First-principles data

compound, symmetry, system, theory, result, expt.
zinc-blende BN, -, under uniaxial strain of -3% in the [110] direction, PBE, mean atomic volume 5.8 Å3/atom, unstrained BN (F-43m): volume 5.91 Å³/atom (diffraction)
H7ReSr3, "P6_3/mmc, No. 194", under uniaxial strain of +1.5% in the [0001] direction, HSE06@PBE, calculated Eg (direct) 1.850 eV, -
BaZn(CO3)2, R-3, -, r²SCANh, formation enthalpy -2.01 eV atom⁻¹, -
Mg4Se3S, Pm-3m, -, PET-OMAD-S (machine-learned potential), polycrystalline transverse sound velocity 3.369 km s⁻¹; Debye temperature from elastic constants 412.6 K, -
alpha-CaF2, -, -, PBEsol, calculated Eg (direct) 7.466 eV, "smallest direct gap 11.7 eV (fluorite, single crystal, Γ15-Γ1 interband transition, above exciton peak, reflection spectra)"
"WSe2 with 10^19.47 niobium dopant atoms per cubic centimetre, synthesized at 1100 °C with the anion share set to 0.6", -, -, VASP (PBEsol), base-10 logarithm of the hole concentration per cm³ 19.30; log₁₀(solubility/cm⁻³) 21.23; chemical potential excess over saturation -0.984 eV, -
Cl3MnNa, "R-3, No. 148", -, "r²SCAN+U+rVV10 fit to orders, Monte Carlo", Néel temperature from energy mapping 10 K, Néel temperature 6.3 K (by magnetic susceptibility)
Cl3EuLi, "Pnma, No. 62", -, r²SCAN, calculated Eg^dir 1.37 eV, -
graphite (C), "P6_3/mmc, No. 194", +1.12% [1-100]/[11-20] shear strain, rVV10, min. optical phonon freq. at Γ (imag. as negative) 40.54 cm^-1, -
Sc2InGaAl2N6, P1, -, PBE, hole conductivity effective mass (directional harmonic mean) 0.632 mₑ, -
Br6MnNa2V, "R3, No. 146", -, r²SCAN, formation enthalpy -1.43 eV atom⁻¹, -
ScZnAsS, P63mc, -, r²SCAN, density 4.39 g cm⁻³; E_coh 4.08 eV atom⁻¹, -